{"compound": "tetragonal Sr3Ga2Se6", "space_group": "I4/mmm", "method": "SCAN+rVV10", "atomic volume [Å³/atom]": 27}
{"compound": "rhombohedral ZnAsP", "space_group": "R3m", "method": "DFT-r2SCAN", "atomic volume [Å³/atom]": 18}
{"compound": "triclinic FeAl7Si8O28", "space_group": "P1", "method": "DFT-r2SCAN", "atomic volume [Å³/atom]": 11}
{"compound": "α-O", "space_group": "C2/m", "system": "at 4.5 GPa", "method": "HSE06+D3(BJ)", "atomic volume [Å³/atom]": 13}
{"compound": "orthorhombic La2CuAg", "space_group": "Amm2", "method": "DFT-r2SCAN", "atomic volume [Å³/atom]": 27}
{"compound": "Mg2ZnAl", "space_group": "Cm", "method": "DFT-r2SCAN", "atomic volume [Å³/atom]": 19}
{"compound": "monoclinic RbCaCuH4", "space_group": "P21/m", "method": "DFT-r2SCAN", "atomic volume [Å³/atom]": 15}
{"compound": "La2Ir4Si4ON", "space_group": "P4/mmm", "method": "DFT-PBEsol", "atomic volume [Å³/atom]": 16}
{"compound": "hexagonal SrPtAl", "space_group": "P-6m2", "method": "DFT-r2SCAN", "atomic volume [Å³/atom]": 25}
{"compound": "Zn2P2S6", "space_group": "C2/m", "method": "r²SCAN+rVV10", "atomic volume [Å³/atom]": 20}
{"compound": "anatase titanium dioxide", "system": "under biaxial strain of +2% in the (100) plane", "method": "GFN1-xTB (tight binding)", "atomic volume [Å³/atom]": 10, "experiment": "unstrained TiO2 (I41/amd): volume = 11.36 Å³/atom (diffraction)"}
{"compound": "rhombohedral Ag6ScF12", "space_group": "R-3", "method": "DFT-r2SCAN", "atomic volume [Å³/atom]": 15}
{"compound": "Ag2CdGeSe2Te2", "space_group": "C2", "system": "-1% uniaxial strain along [010]", "method": "DFT-r2SCAN", "atomic volume [Å³/atom]": 29}
{"compound": "monoclinic CaBi2Se4", "space_group": "Pm", "system": "without spin polarization", "method": "DFT-r2SCAN", "atomic volume [Å³/atom]": 29}
{"compound": "rhombohedral GdBiO3", "space_group": "R-3", "method": "DFT-r2SCAN", "atomic volume [Å³/atom]": 16}
{"compound": "cubic LaAu4Sn", "space_group": "F-43m", "method": "DFT-r2SCAN", "atomic volume [Å³/atom]": 22}
{"compound": "triclinic Mg2FeO3", "space_group": "P-1", "method": "r²SCAN+U", "atomic volume [Å³/atom]": 10}
{"compound": "CaO2", "space_group": "C2/c", "method": "DFT-r2SCAN", "atomic volume [Å³/atom]": 13}
{"compound": "orthorhombic BaBF5", "space_group": "Pmn21", "method": "PET-OMat-S+D3(BJ) (machine-learned potential)", "atomic volume [Å³/atom]": 14}
{"compound": "orthorhombic TiPtSi", "space_group": "Pnma", "method": "DFT-HSE06", "atomic volume [Å³/atom]": 15}
{"compound": "trigonal SrBi2O6", "space_group": "P-31m", "method": "DFT-r2SCAN", "atomic volume [Å³/atom]": 16, "experiment": "volume = 15.77 Å³/atom (diffraction)"}
{"compound": "Co2Ga2Sn", "space_group": "P-3m1", "method": "DFT-HSE06", "atomic volume [Å³/atom]": 15}
{"compound": "monoclinic iron chromium sulfide", "space_group": "C2/m", "method": "PET-OMat-S (machine-learned potential)", "atomic volume [Å³/atom]": 14, "experiment": "FeCr2S4 (Fd-3m): volume = 17.83 Å³/atom (diffraction)"}
{"compound": "CoNi2Zn", "space_group": "Pmmm", "method": "DFT-r2SCAN", "atomic volume [Å³/atom]": 11}
{"compound": "monoclinic ordered In0.5Ga0.5Se0.75Te0.25", "space_group": "Pm", "method": "r²SCAN+D3(BJ)-ATM", "atomic volume [Å³/atom]": 29}
{"compound": "hexagonal BHS", "space_group": "P63mc", "method": "HSE06+D3", "atomic volume [Å³/atom]": 12}
{"compound": "Ba2CBi", "space_group": "Cc", "method": "r²SCAN+rVV10", "atomic volume [Å³/atom]": 34}
{"compound": "tetragonal Ca2AgSn", "space_group": "P4/mmm", "method": "DFT-r2SCAN", "atomic volume [Å³/atom]": 27}
{"compound": "monoclinic RuNbO4", "space_group": "C2/m", "system": "without spin polarization", "method": "DFT-r2SCAN", "atomic volume [Å³/atom]": 11}
{"compound": "hexagonal Na3Ba3P2Sb", "space_group": "P-62m", "method": "AM05", "atomic volume [Å³/atom]": 30}
{"compound": "triclinic Cu(C10H10N4)(NO3)2", "space_group": "P-1", "method": "r²SCAN+rVV10", "atomic volume [Å³/atom]": 10}
{"compound": "tetragonal HfTiNbCu", "space_group": "P4mm", "method": "mBEEF", "atomic volume [Å³/atom]": 17}